Computed values

crystal, space group, case, method, volume [Å³ per atom], expt.
Ga2Al2PAs3, Cm, -, GFN1-xTB (tight binding), 22.5, -
K2NiF4-type strontium orthostannate, I4/mmm, under 6 GPa, LAK, 14.5, -
La2ZnIn, Pmm2, -, PET-MAD-S 1.6 (machine-learned potential), 28.0, -
Ba3ZrSn2O9, P4/mmm, under 3 GPa, PET-MAD-S 1.6+D3(BJ) (machine-learned potential), 14.0, -
zinc telluride, F-43m, -, AM05, 28.2, volume = 28.22 Å³/atom (diffraction)
MnRhSn, P63/mmc, -, r²SCAN, 16.6, -
Cu2CdSiS3Te, Cm, -, PET-MAD-S 1.6 (machine-learned potential), 21.1, -
zinc-blende mercury sulfide, -, "biaxial ε∥ = -0.75%, (001) plane", Stillinger-Weber (force field), 25.0, unstrained HgS (F-43m): volume = 25.05 Å³/atom (diffraction)
Re4Si7, Cm, -, RPBE, 14.1, -
ZrWCrC, P-6m2, -, GGA-PBEsol, 13.4, -
RhGeO4, Cmmm, +2% [010] uniaxial strain, HSE, 10.0, -
Al2Si2O7, P21/c, -, r²SCAN, 10.4, -
MgSc2Ir, P4/mmm, -, GGA-PBEsol, 19.9, -
BeCdZnSe3, Imm2, -3.6% [010] uniaxial strain, mBEEF, 22.4, -
Hf4NiC2, Cmcm, -, r²SCAN, 15.1, -
CaSeF6, R-3, -, r²SCAN, 15.4, -
TiCoSi, C2/m, -, MACE-MPA-0 (machine-learned potential), 14.3, -
titanium arsenide, P-6m2, -, GGA-PBEsol, 17.0, -
RbY(TeO3)2, Pnma, -, LAK, 18.6, "volume = 17.90 Å³/atom (298 K, diffraction)"
FeAuTe2, I-42d, -, r2SCAN+rVV10, 28.1, -
Al6N2P3As, P3m1, "biaxial ε∥ = +1%, (0001) plane", DFT-LDA, 17.1, -
Ba2MnScSe5, Cmc21, -, r2SCAN+rVV10, 27.8, -
Au2InSeS2, Cc, -, PET-OMAD-S (machine-learned potential), 22.4, -
CaCr2O4, Pmmn, -, r2SCAN+U, 11.7, volume = 11.79 Å³/atom (diffraction)
Cu16Zn8Ge7RuS32, P-4, -, r2SCANh, 18.5, -
Ta5Mn, P4/mmm, -, GGA-PBEsol, 16.4, -
La7GaO12, P1, -, r²SCAN, 16.1, -
TlV3O8, P21/m, -, r²SCAN, 13.7, volume = 13.55 Å³/atom (diffraction)
KPrP4O12, C2/c, -, r²SCAN, 13.8, "KPrP4O12 (P21): volume = 13.73 Å³/atom (296 K, diffraction)"
Mo5Si2, I41/amd, -, r²SCAN, 15.1, -
TiAgB, Cmcm, "biaxial ε∥ = +2.4%, (100) plane", HSE, 13.0, -
KEuW2O8, C2/c, -, r²SCAN, 13.6, volume = 13.38 Å³/atom (diffraction)